{"compound": "4H-CSi", "system": "substitutional Sc on the Si site complexed with a C antisite on the Si site", "method": "r2SCAN", "(+1/0) donor level above the valence band [eV]": -0.21, "(0/-1) acceptor level above the valence band [eV]": 0.88}
{"compound": "ordered Ca₄As₂.₅P₀.₅", "space_group": "I-4", "method": "HSE06", "computed energy band gap [eV]": 0.00}
{"compound": "Ba₈Ca₂Sr", "space_group": "C2/m", "method": "r2SCAN", "product of resistivity and electron mean free path along the least favourable axis [×10⁻¹⁶ Ω m²]": 124, "charge-current spin polarization P_j [%]": 12}
{"compound": "BiGaIn₂", "space_group": "P2₁/m", "method": "r²SCAN+rVV10", "color coordinate L*": 92, "CIELAB a*": 0.00, "color parameter b*": 1, "colour coordinate C* (CIELAB)": 1}
{"compound": "GaNb₂Rh", "space_group": "Pmmm", "method": "r2SCAN", "optical reflectivity R at 450 nm [%]": 57, "optical reflectivity R at 550 nm [%]": 55, "optical reflectivity R at 633 nm [%]": 58, "optical reflectivity R at 650 nm [%]": 58}
{"compound": "FeMo2S4", "space_group": "C2/c", "method": "r2SCAN", "Curie–Weiss temperature [K]": -295}
{"compound": "NiPdY₂", "space_group": "Pmc2₁", "method": "r2SCAN", "hyperbolic bandwidth [eV]": 0.00, "mean imaginary part of the interband dielectric function from 800 to 2500 nm": 35}
{"compound": "BaO₆TeZr", "space_group": "P312", "method": "PBE0", "computed energy band gap [eV]": 5.22}
{"compound": "Fe₆Ir₃Ni (11-20)", "space_group": "R3m", "method": "r2SCAN", "surface formation energy [J/m^2]": 2.26}
{"compound": "BaCuSeO6", "space_group": "P312", "method": "MACE-MPA-0 (machine-learned potential)", "atomic volume [Å3/atom]": 14.4}
{"compound": "Ge₃₅Sb₂₅S₄₀ glass (at.%)", "method": "r²SCAN+rVV10", "remark": "a learned potential made the glass; this method failed its lab check; its conductivities tend to be low", "AF thermal conductivity at 300 K [W/m-K]": 0.183, "D_th at 300 K [mm²/s]": 0.126}
{"compound": "Ca₃Pt₄Y₂", "space_group": "P2₁/c", "method": "r2SCAN", "yttrium 4d occupation number per atom": 1.9, "occupied Y 4d band center relative to the Fermi level [eV]": -2.65, "platinum 5d occupation number per atom": 9.3, "occupied Pt 5d band center relative to the Fermi level [eV]": -3.25}
{"compound": "PdSbF6", "space_group": "Fm-3m", "method": "r2SCAN", "total magnetic moment per atom [μ_B/atom]": 0.13}
{"compound": "GeS₄V₂", "space_group": "C2/m", "method": "r2SCAN", "elastic stiffness C11 [GPa]": 97.2, "elastic stiffness C12 [GPa]": 26.8, "elastic stiffness C13 [GPa]": 33.9, "elastic stiffness C22 [GPa]": 128, "elastic stiffness C23 [GPa]": 36.5, "elastic stiffness C33 [GPa]": 136}
{"compound": "CaF₁₂K₄Zn₃", "space_group": "Im-3m", "method": "r2SCAN", "E_form [eV atom⁻¹]": -3.04}
{"compound": "O₃Sb₂", "space_group": "Pccn", "method": "HSE06", "computed minimum direct energy gap [eV]": 3.19, "computed electronic band gap E_g with SOC included [eV]": 3.18, "expt.": "band gap 3.32 eV (powder, UV-Vis diffuse reflectance), optical gap 3.3 eV (orthorhombic)"}